At the GGA-PBE level, FeVLiSi (F-43m, cubic) shows a magnetic moment of 0.00 μB per atom.
According to perturbation theory for the Raman spectrum (r2SCAN, on vdW-DF3-opt2's modes), ZrO<sub>2</sub> (P4<sub>2</sub>/nmc, tetragonal) has a scattering efficiency of the strongest Raman line between 700 and 1400 cm⁻¹ of 0.0 10⁻⁹ per cm and steradian and a scattering efficiency of all the Raman lines between 700 and 1400 cm⁻¹, longitudinal ones aside of 0.0 10⁻⁹ per cm and steradian.
According to r²SCAN, ordered Cs<sub>0.5</sub>K<sub>0.5</sub>MoS<sub>3</sub> (P1, triclinic) has a magnetic moment of 0.00 μB per atom.
According to optB86b-vdW, TlInBr2 (Pmmn) has a magnetic moment of 0.00 μB per atom.
According to HSE06, Bi<sub>2</sub>Mg<sub>2</sub>Ca (P-3m1, trigonal) has a calculated least direct gap of 1.06 eV.
According to r²SCAN, Mn<sub>2</sub>NbH<sub>7</sub> (Cc, monoclinic) has a density of 4.40 g/cm³, an energy above competing phases of 103 meV/atom, a cohesive energy of 2.93 eV/atom and a states at Fermi level of 0.06 per eV per atom.
At the LDA level, a two-dimensional crystal of β-GaS (P6<sub>3</sub>/mmc, hexagonal) (1 layer) shows a cleavage energy of 0.17 J/m².
At the HSE06, on the structure from r2SCAN+rVV10, of the electrons alone, at long wavelengths level, Na<sub>2</sub>O<sub>2</sub> (Immm, orthorhombic) shows a refractive index in HSE06 of 1.481 and a birefringence in HSE06 of 0.151.
At the GGA-PBEsol level, the (100) surface plane of Mn<sub>2</sub>YGeC (Cmcm, orthorhombic) (3.7 Å film) shows a calculated band gap of 0.00 eV.
At the r2SCANh level, SnMgP<sub>2</sub> (P-4m2, tetragonal) shows a calculated band gap of 1.49 eV.
At the GFN1-xTB (tight binding) level, SiC (P-6m2, hexagonal) (-1.5% biaxial strain in the (0001) plane, other dimensions held) shows a lowest optical phonon at the zone centre (negative if imaginary) of 12.25 cm⁻¹.
At the r²SCAN level, Li<sub>6</sub>AsSeI (P6<sub>3</sub>mc, hexagonal) shows a density of 2.91 g/cm³, an energy above competing phases of 44 meV/atom and a cohesive energy of 2.90 eV/atom.
According to r²SCAN, SrPtIn2 (Cmcm) has a volume of 24.6 Å³ per atom.
According to revTPSS, AlIn<sub>2</sub>P<sub>2</sub>Sb (I-4m2, tetragonal) has an electron effective mass of 0.07 electron masses.
At the r2SCAN+rVV10, from the optical spectrum level, SnMgLu (I4/mmm, tetragonal) shows a plasma energy of the free electrons of 3.33 eV.
According to r2SCAN+U, Fe<sub>5</sub>Mn<sub>2</sub>O<sub>12</sub> (P1, triclinic) has a density of 5.13 g/cm³ and an energy above competing phases of 75 meV/atom.
According to GGA-PBEsol, ordered ThSb<sub>0.5</sub>As<sub>0.5</sub> (R-3m, rhombohedral) has a magnetic moment of 0.00 μB per atom.
At the G0W0@r2SCAN (with r2SCAN's spin-orbit coupling added) level, TeO2 (Fdd2) shows a calculated least direct gap by G0W0 with spin-orbit coupling of 5.45 eV and a calculated excess of the least direct gap over the band gap by G0W0 with spin-orbit coupling of 0.60 eV.
At the HSE06 level, Hf<sub>3</sub>N<sub>3</sub>SeCl (R-3m, rhombohedral) shows a calculated band gap of 1.81 eV.
According to r2SCAN, on the structure from r2SCAN+D4, IrSeI (F-43m, cubic) has an electronic permittivity in r2SCAN of 8.99.
According to r²SCAN, NbMnBa<sub>2</sub>O<sub>6</sub> (I4/mmm, tetragonal) (remark: the crystal is unstable) has an energy given off on taking up CO2 of 1.62 eV per molecule.
At the r²SCAN level, RuGa3 (P42/mnm) shows a density of 7.333 g/cm³, a mean distance to the nearest neighbour of 2.446 Å, a lattice constant a of 6.463 Å, a lattice constant c of 6.726 Å and a mean distance from the Ru site to its 9 nearest neighbours of 2.555 Å. In experiments on RuGa3 (P42/mnm), a = 6.473, c = 6.706 Å (diffraction).
At the GLLB-SC level, B1 SrTe shows an electron effective mass of 0.36 electron masses.
According to vdW-DF-cx, 1T-PdTe<sub>2</sub> has an exfoliation energy of 48.4 meV/Å², a depth of a free layer's highest filled level below the vacuum's of 4.62 eV, a net moment of a free layer of 0 μB per nm², a calculated excess of a free layer's least direct gap over its band gap of 0.50 eV and a calculated excess of a free layer's band gap over the crystal's of 0.16 eV.
According to GGA-PBEsol, wolframite-type ScTaO4 (P2/c) has a calculated band gap of 4.07 eV.
At the GGA-PBEsol level, TiSiC<sub>2</sub> (P-4m2, tetragonal) (-0.8% biaxial strain in the (110) plane) shows a longitudinal speed of sound in a polycrystal of 8.686 km/s, a transverse speed of sound in a polycrystal of 4.011 km/s and an elastic Debye temperature of 594.8 K.
At the r²SCAN level, Ni3Si7P10 (Pmm2) shows a volume of 17.3 Å³ per atom.
At the GGA-PBEsol level, rock-salt BaS (Fm-3m) shows a volume of 31.7 Å³ per atom. Measurements on it find a volume of 32.58 Å³/atom (diffraction).
According to the learned potential PET-MAD, at its own relaxed structure and not DFT's, W3Re (Pm-3n) has a volume, as a learned potential alone relaxes it of 15.73 Å³ per atom, a formation energy, as a learned potential alone relaxes it of 0.006 eV per atom and an energy above rivals, as a learned potential alone relaxes it of 11 meV per atom.
At the r²SCAN level, L12 Zn<sub>3</sub>Nb (Pm-3m, cubic) shows a resistivity at 300 K of a square wire 8 nm wide in r2SCAN of 31.9 μΩ cm.
According to WC, the (111) surface of L12 ScAl3 (Pm-3m) (7.1 Å film) has a calculated band gap of 0.00 eV.
At the G0W0 with spin-orbit coupling level, CdBiO<sub>2</sub>I (P2<sub>1</sub>/m, monoclinic) shows a calculated band gap of 3.30 eV. When CdBiO2I (alloy, I4/mmm) is measured, the band gap is 2.52 eV (nanostructure, optical absorption edge).